Computed values

| formula | space group | measured | theory | remark | spin moment of Co [μB] |
|---|---|---|---|---|---|
| hexagonal YCo₃B₂ | P6/mmm | - | rev-vdW-DF2 | - | 0.00 |
| Co2SiO4 | Pnma | ordered moment 3.9 μB (for Co, 4.2 K, Co1 (4a) site, neutron diffraction) | r2SCAN+D3 | D3 may have made this false | 2.57 |
| monoclinic CoPS₃ | C2/m | ordered moment 3.4 μB (monoclinic layered van der Waals, for Co, neutron diffraction) | HSE06+D3 | D3 may have made this false | 2.58 |